Calculated properties

When BaYAu$_{2}$Ge$_{2}$ [P$\bar{3}$m1] is calculated with r2SCAN, the theoretical band gap is 0.00 eV.
When Cu$_{10}$MgO$_{2}$(PO$_{4}$)$_{6}$ [P$\bar{1}$] is calculated with HSE06, the theoretical band gap is 3.68 eV.
In experiments on OsSb2 (Pnnm), the band gap is 0.2 eV. When OsSb$_{2}$ (osmium diantimonide) [Pnnm] is calculated with HSE06, the theoretical band gap is 0.83 eV.
We ran SCAN on ZnNi2Br6 [P-31m] (on the lattice of CdNi2Br6) and found that its theoretical band gap is 2.15 eV.
As measured, LaNbO4 (monoclinic fergusonite, C2/c) has a band gap of 4.35 eV (powder, UV-vis diffuse reflectance). We ran r2SCAN on LaNbO$_{4}$ (lanthanum niobate) [P2/c] and found that its theoretical band gap is 3.87 eV.
In experiments on As4S4 (P21/c), the band gap is 2.4 eV (α-realgar). We ran HSE06+D3 on As$_{4}$S$_{4}$ (tetraarsenic tetrasulfide) [P2$_{1}$/c] and found that its theoretical band gap is 2.36 eV.
We ran r2SCAN on CuTi(PO$_{4}$)$_{2}$ [P1] and found that its theoretical band gap is 0.00 eV.
We ran r2SCAN on a (110)-oriented surface of MgY$_{2}$ [P4/mmm] (film 5.2 angstroms in thickness) and found that its theoretical band gap is 0.00 eV.
When monoclinic zirconium tetrafluoride is calculated with HSE06, the theoretical band gap is 7.05 eV.
We ran HSE06 on AlSiTe [R$\bar{3}$m] ([1$\bar{1}$00], [0001] shear strain component = +3%) and found that its theoretical band gap is 1.41 eV.
When ordered Cs$_{0.5}$Na$_{0.5}$Br [P4/nmm] (-0.75% equibiaxial strain in (001)) is calculated with N12-SX, the theoretical band gap is 5.00 eV.
We ran HSE06 on TlZnRhF$_{6}$ [Imma] and found that its theoretical band gap is 3.63 eV.
When a (010)-oriented surface of YAu$_{6}$Al [C2/m] (film 6.5 angstroms in thickness) is calculated with r2SCAN, the theoretical band gap is 0.00 eV.
We ran PBEsol+SOC on TiZrGe [Pmm2] and found that its theoretical band gap is 0.00 eV.
Experiment gives VSi2 (P6422) a band gap of 0 eV (a metal, no gap). We ran HISS on hexagonal vanadium disilicide and found that its theoretical band gap is 0.00 eV.
We ran HSE06 on NpBr$_{3}$Cl [Pmma] and found that its theoretical band gap is 2.82 eV.
We ran HSE06 on TiVO4 [P1] and found that its theoretical band gap is 2.22 eV.
When Ti$_{2}$RhPtGa$_{2}$ [P$\bar{6}$m2] (+0.8% equibiaxial strain in (0001)) is calculated with BLYP, the theoretical band gap is 0.00 eV.
When Na2SrAl4Si4O16 [Iba2] is calculated with HSE06, the theoretical band gap is 6.63 eV.
We ran HSE06 on CaHfN$_{2}$ [R$\bar{3}$m] and found that its theoretical band gap is 1.46 eV.
When BaMg$_{2}$Se$_{3}$ [Immm] is calculated with HSE06, the theoretical band gap is 2.43 eV.
We ran HSE06 on Rb$_{3}$Sr$_{2}$PaS$_{6}$ [C2/m] and found that its theoretical band gap is 3.46 eV.
We ran HSE06 on Ac$_{2}$ZnFeO$_{6}$ [C2/m] and found that its theoretical band gap is 0.00 eV.
We ran r2SCAN+rVV10 on C$_{3}$H$_{6}$N$_{7}$NaO$_{2}$ [C2/c] and found that its theoretical band gap is 4.56 eV.
We ran HSE06 on La4ZnTe3 [Cmmm] and found that its theoretical band gap is 0.00 eV.
When Rb$_{2}$AuH$_{5}$ [I4mm] (+3.6% equibiaxial strain in (001)) is calculated with PBEsol, the theoretical band gap is 1.69 eV.
We ran HSE06 on CdHg2Zn2S5 [R3m] and found that its theoretical band gap is 1.49 eV.
When Cd$_{3}$Mg$_{3}$S$_{2}$Se$_{4}$ [P3m1] (-1% strain applied along the [11$\bar{2}$0] axis) is calculated with HSE06, the theoretical band gap is 2.22 eV.
We ran DD-RSH-CAM on CsRbMg$_{3}$SiAs$_{4}$ [P2] and found that its theoretical band gap is 2.06 eV.
When RaMn(PO$_{4}$)$_{2}$ [C2/m] is calculated with r2SCAN+U, the theoretical band gap is 2.20 eV.
When CsPbYCl6 [P312] is calculated with HSE06, the theoretical band gap is 5.57 eV.
We ran r2SCAN on YAu$_{2}$Al [P6$_{3}$/mmc] and found that its theoretical band gap is 0.00 eV.